Crystal & Symmetry & Case & Method & Surface electron affinity [eV] & measured \\
\hline
cubic LaAlO3 & Pm-3m & (210) surface, ending in half a plane of LaO over AlO2, from the bulk band edges & r²SCAN & 1.52 & - \\
monoclinic lutetium nickelate & - & (001) facet, terminated by a half-occupied layer of O, with LuO beneath, from the bulk band edges & HSE06 & 5.45 & - \\
La2Ti2SiO9 & C2/m & (100) facet, O-terminated, with La beneath, from the bulk band edges & HSE06 & 2.96 & - \\
manganese(II) metavanadate (MnV2O6) & C2/c & (100) facet, O-terminated, with O, V and O beneath, from the bulk band edges & r2SCAN+U & 6.19 & - \\
barium zinc fluoride (BaZnF4) & Cmc2_1 & (010) facet, F-terminated, with F and Ba beneath, from the bulk band edges & HSE06 & 1.83 & - \\
Ga4SbAs3 & P-43m & (110) facet, Ga2As2-terminated, with Ga2SbAs beneath, from the bulk band edges & HSE06 & 4.23 & - \\
PbSb2O6-type strontium metaantimonate & - & (10-10) facet, terminated by a half-occupied layer of SrO2, with Sb beneath, from the bulk band edges & HSE06 & 3.09 & - \\
CaAl2Si2-type BaCd2As2 & - & (0001) facet, Cd-terminated, with As beneath, from the bulk band edges & r2SCAN+rVV10 & 3.66 & - \\
rock-salt sodium bromide & - & (110) facet, NaBr-terminated, with NaBr beneath, from the bulk band edges & r2SCAN+rVV10 & 1.64 & NaBr (Fm-3m): surface electron affinity 0.4 eV (experimental parameter quoted from the review by Poole et al.) \\
Sn(SCN)F & Pnma & (010) facet, terminated by a half-occupied layer of Sn(SCN)F, with Sn(SCN)F beneath, from the bulk band edges & r2SCAN+rVV10 & 2.72 & - \\
rock-salt barium monoselenide & Fm-3m & (110) facet, BaSe-terminated, with BaSe beneath, from the bulk band edges & r2SCAN+rVV10 & 2.29 & BaSe (cubic, Fm-3m): surface electron affinity 0.95 eV (298 K) \\
MgZnSe2 & P3m1 & (10-10) facet, MgSe-terminated, with ZnSe beneath, from the bulk band edges & HSE06 & 3.46 & - \\
Ca3TeO6 & P21/c & (001) surface, ending in O over Ca, from the bulk band edges & r²SCAN & 1.03 & - \\
InAl3P3As & Cm & (010) surface, 6.0 Å film & r2SCAN+D3(BJ)-ATM & 4.87 & - \\
mullite-type PbAlO(BO3) & - & (101) facet, O-terminated, with B, Pb, 2 O, Pb and O beneath, from the bulk band edges & HSE06 & 3.19 & - \\
silicon(IV) oxide (SiO2) & I-43m & (100) facet, terminated by a half-occupied layer of O, with O beneath, from the bulk band edges & HSE06 & 3.47 & SiO2 (phase not stated): surface electron affinity 0.9 eV \\